Computed values

CdV2O6 (C2/m), electrons by r2SCAN + spin-orbit coupling → maximum PF/τ at 300 K 13 ×10¹⁰ W/(m K² s), maximum PF/τ at 600 K 24 ×10¹⁰ W/(m K² s), maximum PF/τ at 900 K 28 ×10¹⁰ W/(m K² s)
ScInSnBr6 (P312, trigonal) by HSE06 → theoretical direct gap Eg^dir 3.15 eV, theoretical Eg (with SOC) 2.95 eV, theoretical minimum vertical band gap in the presence of SOC 3.08 eV
BeZn3SeTe3 (Cm), (010) surface, 6.2 Å film by HSE06 → mean distance to the closest neighbouring atom 2.432 Å, film thickness (nucleus to nucleus) 4.725 Å, shortest nearest-neighbor distance 2.152 Å
TlRu(HF2)F4 (P1, triclinic) by r²SCAN → Ru spin moment magnitude (with SOC) 1.10 μB
amorphous Zr40Hf39Al21 oxynitride with 7% N by r2SCAN+rVV10 (remark: a learned potential made the glass) → vibrational specific heat (harmonic, T = 500 K) 0.443 J g⁻¹ K⁻¹, vibrational specific heat (harmonic, T = 600 K) 0.459 J g⁻¹ K⁻¹
Bi2SiO5(100) deposited on MnTiO3(01-12) by r2SCAN+rVV10 → minimum atom–atom distance between film and substrate 1.92 Å
BaNiPdSn2 (I-4m2, tetragonal) by r²SCAN → V/N 24 Å³/atom
Cs2LiDyBr6 (P4/mmm, tetragonal) by GGA-PBEsol → V/N 33 Å³/atom
Eu4PdPt3 (Pmm2, orthorhombic) by r²SCAN → europium 5d occupation number per atom 1.5, occupied Eu 5d band centre relative to EF -2.53 eV, europium 4f occupation number per atom 6.8, occupied Eu 4f band centre relative to EF -0.28 eV, palladium 4d occupation number per atom 9.3, occupied Pd 4d band centre relative to EF -2.77 eV
YPdCuGe2 (I-4m2, tetragonal) by r²SCAN → DOS at the Fermi level 0.32 per eV per atom
Sc6CoBi2 (P-62m) by r²SCAN → elastic stiffness C11 129 GPa, elastic stiffness C12 49.0 GPa, elastic stiffness C13 47.2 GPa, elastic stiffness C33 107 GPa, elastic stiffness C44 52.0 GPa
Nb3Ni4P4S4 (R3m, rhombohedral) by r²SCAN → rigidity modulus 22 GPa, elastic modulus (E) 57 GPa
rhodium sesquioxide(II) by DD-RSH-CAM with spin-orbit coupling → theoretical excess of the smallest direct bandgap over the fundamental bandgap at the DD-RSH-CAM level 0.00 eV
C14H20CoSi2 (P21) by HSE06 → largest sphere-integrated Co moment magnitude 0.89 μB
melt-quenched amorphous germanium-arsenic-tellurium (27 at.% Ge, 12 at.% As and 61 at.% Te) by r2SCAN+rVV10 (remark: a learned potential made the glass) → density 5.375 g/cm³, elastic modulus (E) 23.2 GPa, CN_avg 2.70, mean nearest-neighbour bond distance 2.652 Å, formation energy per atom 0.0666 eV atom⁻¹
Zr6AgC4 (Cmcm, orthorhombic) by r²SCAN → L* value 70, a* (CIELAB colour) 2, b* value 0.00, chroma (C*ab) 2
ordered SnS0.5SeTe0.5 (P3m1, trigonal) by rVV10 → V/N 28 Å³/atom
Mg3Ir3Zn2B (P-62m) by r²SCAN → imaginary part of the interband dielectric function at 0.5 eV 36, imaginary part of the interband dielectric function at 0.75 eV 25, imaginary part of the interband dielectric function at 1 eV 28, imaginary part of the interband dielectric function at 1.25 eV 17, imaginary part of the interband dielectric function at 1.5 eV 13, imaginary part of the interband dielectric function at 2 eV 17
Ba3HfF10 (Cmcm, orthorhombic), O_F, Wyckoff site 8g, x = 0.16, y = 0.6, z = 0.25 by HSE06 → (2+/+) CTL above the VBM 1.23 eV, (2+/+) CTL below the CBM 7.72 eV, (+/0) CTL above the VBM 2.31 eV, (+/0) CTL below the CBM 6.65 eV, (0/−) CTL above the VBM 4.11 eV, (0/−) CTL below the CBM 4.85 eV
Ca2Cu3 (Immm) by r2SCAN+rVV10 → V/N 19 Å³/atom
Hf2CoIr2CuGa2 (P-4m2, tetragonal) by r²SCAN → V/N 15 Å³/atom
ScZr2Ni3 (P4/mmm, tetragonal) by r²SCAN → bulk elastic modulus 124 GPa
MgSO4·H2O (C2/c) by HSE06 → HSE06 bulk modulus 54 GPa, shear modulus (HSE06) 34 GPa, Young's modulus E from the HSE06 hybrid functional 83 GPa; vs experimental value: bulk modulus 48.1 GPa (high-pressure XRD)
InHS (P-1, triclinic), Sb_S, 1 in every 8 substituted by LDA → total spin magnetic moment of the cell 0.966 μB, largest single-site spin moment (m_max) 0.300 μB